First-principles data

[r²SCAN] Cr4Al3 (I4/mmm): interband imaginary permittivity ε″ at 3 eV = 23, interband imaginary permittivity ε″ at 5 eV = 9.0
[HSE] CdZnSeS (R3m): calculated E_gap = 2.15 eV [measured: Cd0.5Zn0.5S0.5Se0.5 (wurtzite, P63mc): band gap 2.45 eV (film, 300 K, optical transmission)]
[PBE0] HfSiO4 (I41/amd), silicon vacancy (remark: v_Si(+2) can rearrange into a lower defect; the host may rearrange around v_Si(+2); v_Si can rearrange into a lower defect): metastable ε(2+/+) − E_v = 0.91 eV
[r2SCAN+rVV10] RbK2Sn2Cl7 (Imm2): effective hole mass parallel to a = 0.31 m_0, m_h* along c = 1.4 m_0